Formula, Space group, Case, Theory, Remark, Linear CTE α_avg (300 K) [×10⁻⁶ K⁻¹], Thermodynamic Grüneisen parameter γth at room temperature, Constant-pressure heat capacity (Cp) at room temperature [J/(mol K)], Entropy at 298.15 K [J/(mol K)], experimental value
Fe, Fm-3m, -, PBEsol, doubtful, 8.909, 2.127, 24.25, 26.23, "Fe (Im-3m): Grüneisen parameter = 1.66 (adiabatic decompression), heat capacity = 25.2 J/(mol K) (298 K); Fe (cubic): linear thermal expansion coefficient = 11.5 10⁻⁶/K (273 to 293 K); Fe (α, Im-3m): standard entropy = 6.52 cal/(mol K) (298 K)"
B4AsN3, P-43m, -, PET-OMAD-S (machine-learned potential), -, 4.361, 1.271, 101.44, 60.144, -
Co2ZrSi2, Fmmm, -, PBEsol, -, 7.344, 1.624, 108.65, 111.75, -
cubic titanium trialuminide (TiAl3), -, -, PET-OMAD-S (machine-learned potential), -, 10.58, 1.296, 89.84, 95.20, "TiAl3 (I4/mmm): linear thermal expansion coefficient = 13.5 10⁻⁶/K; TiAl3 (I4/mmm): heat capacity = 98.38 J/(mol K) (298 K), standard entropy = 92.4 J/(mol K) (powder, 298.15 K, adiabatic calorimetry)"
RbO3Cl, R3m, -, PBEsol, doubtful, 62.47, 1.325, 101.95, 152.50, "heat capacity = 103.2 J/(mol K) (298.15 K, calorimetry), standard entropy = 152 J/(mol K) (298 K)"
bcc tantalum (Ta), -, -, PET-OMAD-S (machine-learned potential), -, 7.892, 1.835, 24.65, 43.32, "linear thermal expansion coefficient = 6.3 10⁻⁶/K (bcc), Grüneisen parameter = 1.75 (from cV/beta extrapolated to 0 K), heat capacity = 25.4 J/(mol K) (298 K), standard entropy = 41.5 J/(mol K) (298.15 K, evaluated compilation)"
cubic rubidium magnesium fluoride (RbMgF3), -, -, PBEsol, -, 19.15, 1.550, 112.40, 126.70, -
Ta3Au, No. 225, -, PBE, -, 7.943, 2.047, 101.08, 169.96, -
zinc-blende ZnS, -, under 2.5 GPa, PET-OMAD-S (machine-learned potential), -, 5.079, 0.667, 44.76, 58.00, "ZnS (cubic, F-43m) at ambient pressure: linear thermal expansion coefficient = 6.8 10⁻⁶/K (300 K); ZnS (sphalerite, F-43m) at ambient pressure: heat capacity = 11 cal/(mol K) (298 K), standard entropy = 57.7 J/(mol K) (298.15 K); ZnS (zincblende, F-43m) at ambient pressure: Grüneisen parameter = -0.14 (low-temperature limit, from thermal expansion)"
Hf3ZrN4, No. 221, -, PBEsol, -, 6.074, 1.821, 160.16, 170.16, -
rock-salt calcium sulfide (CaS), No. 225, -, PET-OMAD-S (machine-learned potential), -, 12.12, 1.286, 46.78, 56.74, "linear thermal expansion coefficient = 17 10⁻⁶/K (rock salt, 298 K), heat capacity = 47 J/(mol K) (298 K), standard entropy = 56.5 J/(mol K) (B1, 298 K)"
diamond cubic silicon (Si), No. 227, -, LDA, -, 2.410, 0.417, 19.91, 19.36, "linear thermal expansion coefficient = 2.5 10⁻⁶/K (fcc, 293 K), Grüneisen parameter = 0.44 (single crystal, 300 K), heat capacity = 19.9 J/(mol K) (300 K), standard entropy = 4.5 cal/(mol K) (cubic)"
Pb, Fm-3m, -, PET-OMAD-S (machine-learned potential), -, 31.51, 2.680, 26.73, 64.92, "linear thermal expansion coefficient = 29.3 10⁻⁶/K (sheet and pipe), Grüneisen parameter = 2.8, heat capacity = 26.9 J/(mol K) (at STP), standard entropy = 64.785 J/(mol K) (single crystal, 298.15 K)"
Zn2TeSe, No. 115, -, PBEsol, -, 7.802, 0.849, 96.08, 155.00, -
YHf2B6, No. 166, -, PBEsol, -, 5.133, 1.340, 150.39, 126.54, -
Pb4TeSe3, No. 221, -, LDA, -, 19.07, 2.367, 204.48, 408.48, -